Computed values

Q: What does r²SCAN give for SbO(PO₄) (space group P2₁2₁2₁, orthorhombic)?
A: The atomic volume is 13.3 Å³ per atom.
Experiment gives SbO(PO4) (C2/c) a volume of 12.35 Å³/atom (diffraction).